r²SCAN run on orthorhombic ordered Sr0.5Ca0.5SnO3 (#31) finished: static dielectric constant = 15.8
PBEsol run on Ti6PdPb (Pm-3) finished: Hill shear modulus = 62.40 GPa, E_Hill = 161.8 GPa, elastic tensor component C11 = 236.7 GPa, elastic tensor component C12 = 80.37 GPa, elastic tensor component C44 = 53.65 GPa, Poisson's ratio νH in the Hill approximation = 0.296
r2SCAN+rVV10 run on monoclinic C2H3O7PU (#14) finished: mh* (∥ b) = 21 m₀
r2SCAN with spin–orbit coupling run on HfCoRhCu (Pmmm) finished: orbital magnetic moment of cobalt with spins along the a axis = 0.045 Bohr magnetons, orbital magnetic moment of rhodium with spins along the a axis = 0.010 Bohr magnetons, Co orbital moment for magnetization along the b axis = 0.062 Bohr magnetons, Rh orbital moment for magnetization along the b axis = 0.010 Bohr magnetons
r2SCAN+rVV10 run on C2H3AgN6O2 (P21/c) finished: shear modulus = 12.9 GPa, Young modulus = 34.0 GPa, Poisson's coefficient ν = 0.31, crystallographic density Dx = 3.07 g/cm³, B = 26.1 GPa, universal anisotropy index A^U = 6.1
r²SCAN run on tetragonal NbVFe2 (#123) finished: average net Bader charge per Nb atom = 0.68 e, average net Bader charge per V atom = 0.80 e, average net Bader charge per Fe atom = -0.74 e
PBEsol run on (0 0 1) cubic Rh4InSe8 surface (#216), 5.3 Å thin film finished: D(E) averaged from about 0.2 eV below to about 0.2 eV above EF = 0.619 states/eV per atom
r²SCAN run on rhombohedral Sc4N3 (#166) (remark: metallic, and in good metals electrons carry most of the heat) finished: PBEsol Wiedemann-Franz electronic thermal conductivity κel at room temperature = 41 W/(m·K), ratio of bulk modulus to shear modulus = 1.63, longitudinal wave velocity = 8.15 km s⁻¹, transverse speed of sound = 4.74 km s⁻¹, average sound speed v_avg = 5.25 km s⁻¹, θ_Debye = 659 K, minimum lattice thermal conductivity = 1.7 W/(m·K)
r2SCAN+rVV10 run on Cu(111)/Zr-ended CaZrO3(010) (orthorhombic perovskite structure) interface (remark: this method failed a lab check: a work of adhesion's change between two substrates) finished: work of separation = 1.17 J m-2, work of adhesion (capped at twice the metal surface energy) = 1.17 J m-2, contact angle = 112 deg
r2SCAN+U run on AlW3O8 (P-1) (remark: without LO-TO splitting) finished: ω_max(Γ) = 842 cm⁻¹
r²SCAN run on Nb3W2B6 (Cmmm) finished: C44 = 239 GPa, C55 = 258 GPa, C66 = 213 GPa
HSE06+D3 run on orthorhombic silver gallium sulfide finished: calculated electronic band gap = 2.49 eV [experiment: AgGaS2 (Pna21): band gap 2.7 eV (nanostructure, 295 K, optical absorption)]